Formula  Symmetry  System  experiment  Theory  Remark  Result
film of GeAsSe(001) (Pnna) on Dy₂O₃(110) (Ia3̄)  -  -  -  r²SCAN+rVV10  -  work per unit area to separate the interface into two free surfaces 0.46 J m⁻²; shortest nearest-neighbour distance across the interface 1.83 Å; dipole potential step across the interface 1.05 eV
ordered In₀.₆Al₀.₄P  C2/m  Zn(Al), 1 in 6  -  PET-OMAD-S (machine-learned potential)  -  substitution energy E_sub 1.02 eV
ordered Ba₀.₅Sr₀.₅AuGa  P3̄m1  -  -  DFT (r2SCAN)  -  Ba 5p PDOS per atom integrated over occupied states 6.0; band center ε_5p − E_F of occupied Ba states -13.83 eV; Au 5d PDOS per atom integrated over occupied states 9.7; band center ε_5d − E_F of occupied Au states -4.76 eV; Ga 4s PDOS per atom integrated over occupied states 1.6; band center ε_4s − E_F of occupied Ga states -6.12 eV
Al₂ZnSiO₆  C2/c  at 600 K  -  DFT (r2SCAN)  -  median group velocity of heat-carrying phonons along the direction of lowest thermal conductivity 2.0 km s⁻¹; median phonon lifetime (heat-carrying modes, minimum-κ direction) 4.9 ps
amorphous ZrO2  -  Cd on Zr's site  -  hybrid DFT (HSE06)  this method missed its lab check; a learned potential made the glass  standard deviation of the site distribution of vertical levels for the -1 to -2 transition, referenced to the valence band top 0.19 eV; standard deviation of the site distribution of vertical levels for the -2 to -1 transition, referenced to the valence band top 0.09 eV
PdBa₂Se  Cmcm  -  -  r²SCAN+rVV10  -  real relative permittivity (n² − k²) at 633 nm 5.7; imaginary dielectric function ε_2(633 nm) 4.8
HfSe₂  P3̄m1  -  -  strained cells' stresses (r²SCAN+rVV10)  -  longitudinal (P-wave) modulus fed into AMSET 68 GPa
Zn₃AuMg₂  Fmmm  -  -  DFT (r2SCAN)  -  450 nm reflectance 75 %; 550 nm reflectance 66 %; 633 nm reflectance 66 %; 650 nm reflectance 67 %
CaP2N4  Cc  -  -  DFT (r2SCAN)  -  Ca-projected mean phonon frequency 195 cm⁻¹; P-projected mean phonon frequency 579 cm⁻¹; N-projected mean phonon frequency 638 cm⁻¹
CsTe2O6  R-3m  -  -  DFT (r2SCAN)  -  shear modulus μ 74.3 GPa; E 184 GPa; Poisson coefficient 0.24; density 5.66 g cm⁻³; K 116 GPa; universal elastic anisotropy (A_U) 0.10
Pb₇Si₃C₄  R3m  -  -  DFT-PBEsol  -  formation energy 0.81 eV/atom
MgIn3Ga4  C2/m  -  -  DFT (r2SCAN)  -  width of the hyperbolic frequency range 0.00 eV; absorptive part ε_2 of the interband dielectric function averaged from 800 to 2500 nm 84
ZnLuRbF₆  Imma  -  -  PBE0  -  computed direct band gap 7.40 eV; density 4.38 g cm⁻³; energy above the lowest-energy combination of other phases 47 meV/atom
LiBO₂  I4̄2d  Be(B)  -  r²SCAN with HSE06 band edges  -  emission bandwidth at 300 K for electron capture by a center of charge 0 0.98 eV
ordered In₀.₇₅Al₀.₂₅As₀.₅Sb₀.₅  Cmm2  +1% uniaxial strain along [010], other dimensions held  -  SevenNet-l3i5 (machine-learned potential)  -  min. optical phonon freq. at Γ (imag. as negative) 42.26 cm⁻¹
YCo3  R-3m  +1.6% uniaxial strain along [0001]  unstrained YCo3 (R-3m): a = 5.018, c = 24.384 Å (diffraction)  DFT-PBEsol  -  cell parameter a 4.876 Å; length of lattice vector c 24.43 Å; density 7.895 g cm⁻³; average nearest-neighbor distance ⟨d_NN⟩ 2.522 Å; min. Co–1NN distance 2.409 Å; maximum first-shell bond length around cobalt 2.526 Å
InCa₂Ge₂  P4/mbm  -  -  DFT (r2SCAN)  -  rms Fermi velocity 5.79 10⁵ m/s; ħω_p,a 4.06 eV; ħω_p,b 4.06 eV; ω_p,c 3.09 eV
Ga₇P₄Sb₃  R3m  -  -  PET-OMAD-S (machine-learned potential)  -  B_0 63 GPa
IrFeLaSi₂  F222  F222 order  -  OFR2  doubtful: it includes the strain energy of another functional's geometry  formation energy -0.85 eV/atom
CdPdEu  Pnma  -  -  DFT (r2SCAN)  -  partial DOS of Eu 5d states at E_F per eV and Eu atom 0.56; partial DOS of Eu 4f states at E_F per eV and Eu atom 0.51; partial DOS of Pd 4d states at E_F per eV and Pd atom 0.12; partial DOS of Cd 4d states at E_F per eV and Cd atom 0.007
RhSbS  P213  -  -  r²SCAN + spin-orbit coupling  The undoped crystal's own electrons and holes change the coefficient by 10 μV/K or more up to 10¹⁸ per cm³ at 900 K, and the second set's often at heavier doping and lower temperature too. Those values hang on the gap, and on giving electrons and holes the same relaxation time. r2SCAN usually makes a gap too narrow. HSE06 gives these bands a gap of 1.43 eV  intrinsic thermopower at 600 K with a scattering rate proportional to the density of states 798 uV/K; intrinsic thermopower at 900 K with a scattering rate proportional to the density of states 486 uV/K
GaYZnSe₂Te₂  C2  -  -  DFT-PBEsol  -  CBM effective mass 0.53 m₀
GeS  Pmma  -  -  r²SCAN+rVV10  -  partial DOS of Ge 4s states at E_F per eV and Ge atom 0.004; partial DOS of Ge 4p states at E_F per eV and Ge atom 0.004; partial DOS of S 3p states at E_F per eV and S atom 0.007
Sc5Ir6In  Immm  -  -  DFT (r2SCAN)  -  mean atomic volume 16.5 Å^3/atom
double perovskite NiMoBa₂O₆  Fm3̄m  -  -  hybrid DFT (HSE06)  not the ground state  magnetic moment per atom 0.20 μ_B/atom
SrAc2S2H4  I4/mmm  -  -  hybrid DFT (HSE06)  -  cell parameter a 4.187 Å; length of lattice vector c 19.50 Å; density 5.925 g cm⁻³; average nearest-neighbor distance ⟨d_NN⟩ 2.660 Å; closest atom–atom distance 2.519 Å
Zn₂Sr₂P₃  C2/m  -  -  DFT (r2SCAN)  -  Pugh ratio (K/G) 1.43; longitudinal wave speed c_L 5.27 km s⁻¹; transverse wave speed c_T 3.17 km s⁻¹; average sound speed v_avg 3.51 km s⁻¹; characteristic Debye temperature Θ 373 K; theoretical minimum κ_L 0.82 W m-1 K-1
BiBO₃  P2₁/c  -  -  DFT (r2SCAN)  -  shear modulus μ 33.3 GPa; E 84.8 GPa; Poisson coefficient 0.27; density 6.77 g cm⁻³; K 60.8 GPa; universal elastic anisotropy (A_U) 2.0
LaBN₂  P1̄  -  -  r²SCAN+rVV10  -  magnetic moment per atom 0.00 μ_B/atom
HfSiO₄  I4₁/amd  P(Si)–Si(Hf) center  -  DFT (r2SCAN)  -  charge-state transition level (0/+) referenced to the VBM 4.14 eV; charge-state transition level (-/0) referenced to the VBM 4.49 eV
MnEuRbO₃  Cmcm  -  -  r²SCAN+U  -  E_hull 95 meV/atom; density 5.09 g cm⁻³
TiMgSiO₅  P1  -  -  DFT (r2SCAN)  -  CBM effective mass 4.70 m₀